Simulation summary

- Cd2PAt in I-42d: r2SCAN+rVV10 per-atom electron population of the occupied Cd(4d) states 10, mean energy of the filled cadmium 4d states measured from the valence band edge -8.13 eV, per-atom electron population of the occupied P(3p) states 4.6, mean energy of the filled phosphorus 3p states measured from the valence band edge -1.67 eV, per-atom electron population of the occupied At(6p) states 5.6, mean energy of the filled astatine 6p states measured from the valence band edge -2.29 eV
- Mg4TiN4 in P-1, Al on Ti's site, in the growth that favours it most: r2SCAN with HSE06 band edges (remark: further charges may be stable) ΔEf(q = 0) with the Fermi energy at the VBM 1.38 eV, ΔEf(q = -1) with the Fermi energy at the VBM 2.31 eV
- CuSnIrS4 in Imma, hole carriers: HSE06 with spin–orbit coupling maximum power factor divided by relaxation time at 300 K 12 ×10¹⁰ W/(m K² s), maximum power factor divided by relaxation time at 600 K 26 ×10¹⁰ W/(m K² s), maximum power factor divided by relaxation time at 900 K 32 ×10¹⁰ W/(m K² s)
- PuFe2AsN in Cmcm: r²SCAN Pu magnetic moment -4.37 μ_B, Fe magnetic moment 2.69 μ_B, As magnetic moment 0.05 μ_B, N magnetic moment 0.25 μ_B
- W4Co15 in P63/m, (11-20) surface: r²SCAN surface energy 2.86 J m⁻²
- SiC in P63mc, Ta migration by the interstitial mechanism, 4H, charge 0, unpaired electrons: 1: r²SCAN migration energy barrier Em parallel to the (0 0 1) plane 1.97 eV, upper-bound estimate of the three-dimensional migration energy barrier 3.14 eV
- Sc4In2O9 in P-3c1, electrons: HSE06 with spin–orbit coupling thermoelectric power (TEP) at 900 K with doping of 1e+18 per cubic centimetre -552 uV/K, thermoelectric power (TEP) at 900 K with doping of 1e+19 per cubic centimetre -355 uV/K, thermoelectric power (TEP) at 900 K with doping of 1e+20 per cubic centimetre -173 uV/K, thermoelectric power (TEP) at 900 K with doping of 1e+21 per cubic centimetre -68 uV/K
- Pt4Zn2Ga in Immm: optB86b-vdW net magnetization 0.00 μB per atom
- Sr4CrRuO8 in Cmmm: r2SCAN+U net magnetization 0.00 μB per atom
- NaPr2(SO4)2F3 in C2/c: r²SCAN (remark: 4f levels left out) first-order pressure coefficient of the electronic gap 69.2 meV/GPa, calculated band-gap deformation potential dE_g/d ln V -6.39 eV, calculated direct-gap volume deformation potential aV -6.53 eV, B 92.3 GPa
- C9H11N3O2 in Cc: r2SCAN+rVV10 Pugh ratio (K/G) 2.19, longitudinal sound velocity 3.70 km/s, shear-wave speed cs 1.97 km/s, vm 2.20 km/s, θD 315 K, κph,min 0.98 W m-1 K-1
- Cs2Ac2ZrSe6 in C2/m, F on Se's site, site 8j at 0.21 0.15 0.69: r2SCAN+rVV10 with HSE06 band edges (remark: further charges may be stable) (+1/0) CTL above the VBM 2.32 eV, (+1/0) CTL below the CBM 0.37 eV
- Mg2Zn3Te5 in I-4m2, (100) facet, t_film = 6.6 Å: r²SCAN surface ionisation energy 5.47 eV
- CuSiO3 in Pmma, biaxially strained by -2.4% in the (001) plane: rev-vdW-DF2 (remark: not the ground state; doubtful: the gap is so narrow that the bands may be inverted) average electron effective mass 2.01 mₑ
- K4H2ClBr in P2/m, biaxially strained by -1.5% in the (001) plane: PET-OMat-S (machine-learned potential) lowest optical phonon frequency at Γ (imaginary shown as negative) 56.06 1/cm
- CsTlTeSe2 in C2/m, (001) surface, 9.0 Å film: LDA (remark: doubtful: it includes the strain energy of another functional's geometry) surface energy 0.22 J m⁻²
- AuSe3 in Pnma: r2SCAN+rVV10 nearest-neighbour spacing d(Se–Se) 2.40 Å, shortest Au–Se distance 2.53 Å
- chalcopyrite InGaP2 in I-42d, Ga on In's site, in the growth that favours it most: r2SCAN with HSE06 band edges ΔEf(q = 0) with the Fermi energy at the VBM 0.11 eV
- VMnCoPt in Pmmm: r²SCAN d ln M/d ln V 1.14, B 159 GPa
- NiPt in Pmmm: r²SCAN ΔEf -0.03 eV/atom [measured: NiPt (P4/mmm): formation enthalpy = -19 kJ/mol, or -0.096 eV/atom (298 K, calorimetry)]
- glassy ZrO2, oxygen-site arsenic, average over sites: HSE06 (remark: this method missed its lab check; a learned potential made the glass) vertical charge transition level above the VBM, charge 0 to +1 1.61 eV, vertical transition level (0 → +1), depth below the conduction band minimum 3.62 eV, vertical charge transition level above the VBM, charge 0 to -1 3.93 eV, vertical transition level (0 → -1), depth below the conduction band minimum 1.30 eV, vertical charge transition level above the VBM, charge -1 to 0 2.08 eV, vertical transition level (-1 → 0), depth below the conduction band minimum 3.13 eV
- Cd3HgTe4 in R3m, 1 GPa: GGA-PBEsol lowest optical phonon frequency at Γ (imaginary shown as negative) 18.90 1/cm
- La4AgGa2 in R-3m: r²SCAN net magnetization 0.14 μB per atom
- RbBeScSe3 in P2_1/m: r2SCAN+rVV10 atomic volume 25.7 Å3/atom